Calculated properties

According to HSE06+D3(BJ), Hf2PtS5Se (P3m1) (+2% uniaxial strain along [1-100]) has a lowest ω_opt(Γ) (< 0 if imaginary) of 26.69 cm⁻¹.
According to LDA, Nb2Rh4ZnHg (Cmmm) (remark: doubtful: it includes the strain energy of another functional's geometry) has an enthalpy of formation of -0.4 eV atom⁻¹.
At the PET-MAD-S 1.6 (machine-learned potential) level, RaMgAsH (P3m1) shows a mean atomic volume of 25 Å³ per atom.
At the r2SCAN+U level, La3WO7 (P21/m) shows a bandgap pressure coefficient αP of -15.5 meV/GPa, a computed volumetric deformation potential of the energy gap of 1.89 eV, a computed direct-gap volume deformation potential aV of 0.76 eV, a d ln M/d ln V of 0.59 and a bulk modulus (K) of 122 GPa.
At the r2SCAN+rVV10 level, Fm-3m ZrN(100) on C2/m Lu2Si2O7(110) shows a shortest interfacial contact distance of 2.21 Å and an interface dipole of -0.738 eV.
According to r2SCAN+rVV10, the δ-MoN-structured molybdenum mononitride (0001)–tungsten(110) interface has a work of separation of 5.39 J m⁻², a work of adhesion Wad (at most 2γ_metal) of 5.39 J m⁻², a wetting angle θ of 67.9 ° and a film–substrate separation of 1.22 Å.
At the the RPA on formation and cohesion (on r2SCAN's orbitals) level, Zr4PtSi4 (P21/c) (remark: from hcp Zr) shows a RPA-calculated E_form of -0.84 eV atom⁻¹.
At the r2SCAN+rVV10 and r2SCAN level, defect chalcopyrite cadmium indium telluride (I-4) (remark: signs depend on the cell's orientation) shows a piezoelectric charge constant (d14) of 7.3 pC/N, a piezoelectric charge constant (d15) of 1.4 pC/N, a piezoelectric charge constant (d31) of 1.4 pC/N and a piezoelectric charge constant (d36) of 8.5 pC/N.
According to r2SCAN+rVV10, CuAl5Te8 (F-43m) has a mean atomic volume of 27 Å³ per atom.
At the r²SCAN level, CaScF5 (Immm) shows a modulus of the scandium nuclear quadrupole coupling e²Qq/h of 11.1 MHz and a highest zero-field quadrupole resonance frequency of the Sc nuclei of 2.35 MHz.
According to r²SCAN, HfTaFe2 (P4/mmm) has a distance between the nearest tantalum and iron atoms of 2.64 Å and a distance between the nearest hafnium and iron atoms of 2.74 Å.
At the PET-OMAD-S (machine-learned potential) level, Ru2CuAl3 (Cmmm) (at a pressure of 2.5 GPa) shows a lowest ω_opt(Γ) (< 0 if imaginary) of 141.0 cm⁻¹.
At the r²SCAN level, Pd2PtAg6 (C2/m) shows a free-carrier plasma energy without interband screening of 5.41 eV, a lowest bare plasma energy over all polarisations of 4.89 eV, a localized surface plasmon resonance quality factor −ε1/ε2 at 633 nm of 0.44, an αs (opaque sample) of 34 %, a daylight transmittance of a 10 nm film of 31 % and a width of the hyperbolic region of 0.00 eV.
At the r²SCAN level, Pd2Pt3Zn4 (P-3m1) (remark: metallic, and in good metals electrons carry most of the heat) shows a Pugh's ratio B/G of 3.62, a longitudinal sound velocity of 4.27 km s⁻¹, a transverse sound velocity of 1.92 km s⁻¹, a Debye-averaged speed of sound of 2.16 km s⁻¹, a Debye temperature θD of 266 K and an amorphous limit of the lattice thermal conductivity of 0.77 W/(m K).
At the r2SCAN + SOC level, MnCoGe4 (I4/m) shows an orbital magnetic moment of cobalt with spins along c of 0.021 μB and an orbital moment of Co for a-axis magnetisation of 0.035 μB.
According to r²SCAN, copper sulfate (I-4) (in the unit cell of AgSO4) (remark: doubtful: the cells may be in different spin or electronic states, so their differences needn't come from the stated change; without LO-TO splitting) has a maximum zone-center phonon frequency (no LO-TO splitting) of 1049 cm⁻¹. Experimentally, unstrained CuSO4 (Pnma) has a highest zone-centre phonon of 1195 cm⁻¹ (powder, Raman).